With r²SCAN, we obtain for HfTaN in C2/m a L* (CIELAB colour) of 77, a CIELAB a* of 0.00, a b* (CIELAB color) of 4 and a metric chroma C*ab of 4. Calculations on CrRh3Ga2 in Cmmm with r²SCAN yield a Vzz(Cr) of -1.45 ×10²¹ V/m², a ηQ(Cr) of 0.65, a size of the Cr NMR quadrupolar coupling CQ of 5.24 MHz and a highest ν_NQR(Cr) of 2.80 MHz. Calculations on triclinic Sc4ZrIn2 in P-1, triclinic with r²SCAN yield a distance between the nearest scandium and indium atoms of 2.97 Å and a distance between the nearest zirconium and indium atoms of 3.03 Å. With r²SCAN, we obtain for orthorhombic Li2AgZnF8 in Cmmm, orthorhombic a distance between the nearest zinc and fluorine atoms of 1.89 Å, a distance between the nearest silver and fluorine atoms of 1.93 Å and a distance between the nearest lithium and fluorine atoms of 1.93 Å. Calculations on monoclinic W4SeTe7 in Cm, monoclinic (-1.6% axial strain in the [001] direction) with DD-RSH-CAM yield a calculated lowest direct band-gap energy E_dir of 1.288 eV. With r²SCAN, we obtain for orthorhombic SrRu2Ga3 in Cmcm, orthorhombic a compression modulus of 102 GPa. Calculations on disilicon dinitride oxide (110) (Cmc21) with a TiW(100) (Fd-3m) [bcc (100)] overlayer with r2SCAN+rVV10 with HSE06 band edges (remark: this method failed a lab check: a barrier's change between two metals on one substrate) yield a ΦBn of 3.21 eV and a ΦBp of 3.44 eV. Calculations on tetragonal MnPd5Sb in P4/mmm, tetragonal with r²SCAN yield an interband ε2 at 3 eV of 11 and an interband ε2 at 5 eV of 4.9. With GGA-PBEsol, we obtain for As on the O site (AsO) in α-PbO2-type titanium dioxide (sublattice concentration 1/32) a total magnetization of the cell of 1 μB and a maximum local spin moment of 0.218 μB. Calculations on trigonal Ba3CaRh2O9 in P-3m1, trigonal with r²SCAN yield a Curie temperature TC of 256 K, a molecular-field ordering temperature of 564 K, a Curie–Weiss temperature of 564 K and a magnon band width of 293 meV. Calculations on SrZn2MgGa in I4mm with rev-vdW-DF2 yield a near-Fermi-level density of states (DOS, window half-width ≈ 0.2 eV) of 0.494 states/eV per atom. With r2SCAN+rVV10, we obtain for FrCuMgSe2 in Cmme an E_hull of 1 meV per atom, a density ρ of 5.39 g cm⁻³ and a heat of formation with spin-orbit effects included of -1.084 eV atom⁻¹. Calculations on monoclinic TlGeAsO4 in P21/m, monoclinic with r2SCAN+rVV10 yield a calculated lowest direct bandgap of 3.38 eV and a calculated band gap with SOC of 3.27 eV. With r²SCAN, we obtain for tetragonal strontium hafnate in P4mm, tetragonal a modulus of rigidity of 96.0 GPa, an E of 242 GPa, a Poisson's ratio σ of 0.26, a density ρ of 7.47 g cm⁻³, a bulk modulus of 168 GPa and a universal elastic anisotropy (AU) of 0.35. Experiment gives SrHfO3 (orthorhombic perovskite, Pnma) a shear modulus of 87.9 GPa (ceramic, 298 K, 91% dense, ultrasonic pulse-echo). Experiment gives SrHfO3 (perovskite) a density of 7.74 g/cm³ (from unit-cell volume). Experiment gives SrHfO3 (perovskite, Pnma) a Young's modulus of 220 GPa (polycrystal, 91% dense). With r²SCAN, we obtain for trigonal Ca2Zn6Al in P-3m1, trigonal a reflectance at a wavelength of 450 nm of 66 %, a reflectance at a wavelength of 550 nm of 74 %, a reflectance at a wavelength of 633 nm of 78 % and a reflectance at a wavelength of 650 nm of 79 %. With r2SCAN+rVV10, we obtain for RbDyO2(10-14) (R-3m) with a platinum manganese (110) (P4/mmm) overlayer a shortest interatomic distance across the interface of 1.94 Å and an interfacial dipole of 2.99 eV. With SevenNet-0 (machine-learned potential), we obtain for hexagonal Y3NiGa3Si2 in P-62m, hexagonal a compression modulus of 81 GPa. Calculations on anti-rutile dititanium nitride with r2SCAN, from the optical spectrum yield a free-carrier plasma energy of 3.95 eV. Calculations on ferberite (iron tungstate) with B3LYP yield an E_f of -2.16 eV atom⁻¹. In the lab, it shows a formation enthalpy of -1155 kJ/mol (powder, 298.15 K). With HSE, we obtain for tetragonal strontium sulfate in I41/a, tetragonal a minimum vertical separation between the two lowest conduction bands near the CBM (HSE06, up to 5 eV) of 0.76 eV. With GGA-PBEsol, we obtain for tetragonal lanthanum sulfide chloride in P4/nmm, tetragonal an E_f of -2.31 eV atom⁻¹. With r²SCAN, we obtain for tetragonal SrCuS2 in P4/nmm, tetragonal a density of states at the Fermi energy of 0.31 per eV per atom. With GGA-PBEsol, we obtain for TaCoAs2 in Pnma an E_f of -0.28 eV atom⁻¹. Calculations on cubic Mg3ZnS4 in P-43m, cubic with DD-RSH-CAM with spin-orbit coupling yield a calculated band-gap energy of 5.07 eV. With HSE, we obtain for cubic rubidium hexachlorotechnetate(IV) in Fm-3m, cubic a calculated lowest direct bandgap of 3.31 eV. Calculations on chalcopyrite magnesium germanium arsenide (bands: hse06, direction: fastest, kelvin: 300, field: 100, length: 50, height: 0.55) with ensemble Monte Carlo (on r2SCAN's valleys corrected by HSE06, with an input set by hand) (remark: with an input chosen by hand) yield a maximum electron drift velocity of 1.81 10⁷ cm/s, an electric field to reach 90% of the maximum electron drift velocity of 7.3 kV/cm, a field E_peak of maximum electron drift velocity of 10 kV/cm, a (v_peak − vd(2E_peak))/v_peak for electrons of 35 %, an electron vd (100 kV/cm) of 0.49 10⁷ cm/s and an ensemble-averaged electron energy at a field strength of 100 kV/cm of 0.604 eV. Calculations on monoclinic CrInTe4 in P2/m, monoclinic (-1.5% axial strain in the [010] direction) with r²SCAN yield a near-Fermi-level density of states (DOS, window half-width ≈ 0.4 eV) of 0.420 states/eV per atom and a maximum local spin moment of 2.743 μB. Calculations on trigonal KZnCrF6 in P-31c, trigonal with r2SCAN+U yield a spacing between the uppermost valence band and the next one of like spin of 0.00 eV and a separation of the valence-band edges of the two spin channels of 1.40 eV. With r²SCAN, we obtain for tetragonal VRhPt2 in P4/mmm, tetragonal a reflectance at a wavelength of 450 nm of 69 %, a reflectance at a wavelength of 550 nm of 66 %, a reflectance at a wavelength of 633 nm of 66 % and a reflectance at a wavelength of 650 nm of 65 %. With GGA-PBEsol, we obtain for tetragonal platinum(II) sulfate in I-4, tetragonal a compression modulus of 64 GPa. With r²SCAN, we obtain for monoclinic Ti5VC6 in C2/m, monoclinic a real part of the dielectric constant at a wavelength of 633 nm of 11 and a dielectric loss factor ε″ at 633 nm wavelength of 20. Calculations on GdNiGe3 in Cmmm with r²SCAN yield a compression modulus of 105 GPa.